Calculated properties

fluorite cadmium(II) fluoride / PBEsol / unit-cell edge length a 5.396 angstrom / density 6.358 g/cm³ / average nearest-neighbour interatomic distance 2.337 angstrom / average distance between Cd and its 8 nearest neighbours 2.337 angstrom [measured: a = 5.391 Å (powder X-ray diffraction), density 6.351 g/cm³ (CaF2 type, powder, 303 K, X-ray diffraction)]